DFT results

Compound & Space group & Case & Theory & Remark & Volume [Å³/atom] & expt. \\
\hline
Ti$_{1.25}$Mn$_{3.75}$Ge$_3$ & P6$_3$/mcm & statistically disordered mixed crystal & r2SCAN & - & 14.8 & - \\
Mn$_4$GaSi$_3$ & R3 & - & SevenNet-l3i5 (machine-learned potential) & - & 12.0 & - \\
Y$_2$Ag$_3$SnTe$_6$ & C2/m & - & r2SCAN+rVV10 & - & 28.6 & - \\
Ca$_2$Ti$_2$SnO$_8$ & C2/m & - & rigid-ion Morse (force field) & - & 13.1 & - \\
Cu$_2$O(SeO$_4$) & C2/c & - & r2SCAN+U & - & 11.6 & - \\
potassium metatantalate (KTaO$_3$) & Pm-3m & - & HSE06 & - & 12.7 & volume 12.69 Å³/atom (298 K, diffraction) \\
Y$_2$Au$_3$Si & Fmmm & - & r2SCAN & - & 21.1 & - \\
InB$_3$N$_2$Sb$_2$ & P-4m2 & - & r2SCAN+SOC & - & 14.2 & - \\
Cs$_3$K$_2$AgSb$_2$ & R-3m & (0001)-plane biaxial strain: -4.5% & HSE06 & - & 39.4 & - \\
carbon ditelluride (CTe$_2$) & Pbcn & at 1 gigapascals & PET-MAD-S 1.6+D3(BJ) (machine-learned potential) & doubtful: it relaxed to a cell whose proportions differ from the given one's by over 8% & 28.7 & - \\
InSbSe$_3$ & C2/m & - & r2SCAN+rVV10 & - & 26.8 & - \\
WMn$_3$Al$_4$Si$_4$ & C2 & - & r2SCAN & - & 13.0 & - \\